Calculated properties

[r2SCAN meta-GGA] Ca2Ir2Si in #15: cell volume per atom = 20.2 Å3/atom [measured: volume 20.21 Å³/atom (diffraction)]
[HSE06 hybrid DFT] VFeF6 in R-3, -2% biaxial strain in the (0001) plane: cell volume per atom = 13.0 Å3/atom
[r²SCAN-L] NbWSiC3 in #156, -1.6% equibiaxial strain in (10-10): cell volume per atom = 12.2 Å3/atom
[r2SCAN meta-GGA] RhCu2Al3 in P4/mmm: cell volume per atom = 13.0 Å3/atom
[r2SCAN meta-GGA] PbFCl-type SrBrF: cell volume per atom = 22.0 Å3/atom
[r²SCAN+rVV10] SrSe2F10 in #15: cell volume per atom = 13.0 Å3/atom
[PBEsol+D3] Ga2AlNP2 in #156: cell volume per atom = 17.1 Å3/atom
[HSE06 hybrid DFT] Nb5Pt2 in #139: cell volume per atom = 17.2 Å3/atom
[HSE06 hybrid DFT] CsKMoOF5 in #44: cell volume per atom = 20.7 Å3/atom
[HSE06 hybrid DFT] InGaB4As6 in Cm, -1% uniaxial strain along [001]: cell volume per atom = 16.8 Å3/atom
[DFT (PBEsol)] Y3Cu4Si3Ge in #44: cell volume per atom = 16.5 Å3/atom
[r2SCAN meta-GGA] La6CuZn5 in #71: cell volume per atom = 26.1 Å3/atom
[DFT-LDA] SrCl2 in #166 (remark: doubtful: it relaxed to a cell whose proportions differ from the given one's by over 8%): cell volume per atom = 27.3 Å3/atom [measured: SrCl2 (Fm-3m): volume 28.30 Å³/atom (diffraction)]
[r2SCAN meta-GGA] La3Sn in #63: cell volume per atom = 32.4 Å3/atom [measured: La3Sn (Pm-3m): volume 33.65 Å³/atom (diffraction)]
[r2SCAN meta-GGA] Y3AgCd3Ga2 in #189: cell volume per atom = 22.3 Å3/atom
[HSE06 hybrid DFT] Cd6Zn2SSe7 in #156: cell volume per atom = 27.1 Å3/atom
[r²SCAN+U] CeFe2TiO6 in #14: cell volume per atom = 11.6 Å3/atom
[DFT (PBEsol)] AgAl in P21/m: cell volume per atom = 16.6 Å3/atom [measured: AgAl (R-3m): volume 17.18 Å³/atom (diffraction)]
[HSE06 hybrid DFT] Al4Si3GeO14 in R-3m: cell volume per atom = 8.6 Å3/atom
[DFT-LDA] CaCu2GaGe in I4mm: cell volume per atom = 16.6 Å3/atom
[PET-MAD-S 1.6+D3(BJ) (machine-learned potential)] cubic CaZrF6 in #225: cell volume per atom = 19.3 Å3/atom
[r²SCAN+D3(BJ)] C11H13ClN2O in #2: cell volume per atom = 9.4 Å3/atom [measured: volume 9.93 Å³/atom (296 K, diffraction)]
[optB88-vdW] ZrCoNiZn in #216, +1% [111] uniaxial strain: cell volume per atom = 14.0 Å3/atom
[r2SCAN meta-GGA] SrGaTaO5 in #15: cell volume per atom = 13.6 Å3/atom